tetragonal Mg-Al compound MgAl in P4/mmm by r2SCAN+rVV10 => bulk modulus 61 GPa
hexagonal lead telluride in P6₃mc, lattice parameters set to HgTe values by PBEsol (remark: without LO-TO splitting) => highest zone-center phonon frequency 171 cm⁻¹ [measured: unstrained PbTe (rocksalt, Fm-3m): highest zone-centre phonon = 25.81 cm⁻¹ (single crystal, 100 K, inelastic neutron scattering)]